r2SCAN meta-GGA gives hexagonal BO3PSr3 in P63/mmc a mean atomic volume of 19.1 Å³ per atom. When it is measured, the volume is 19.02 Å³/atom (diffraction).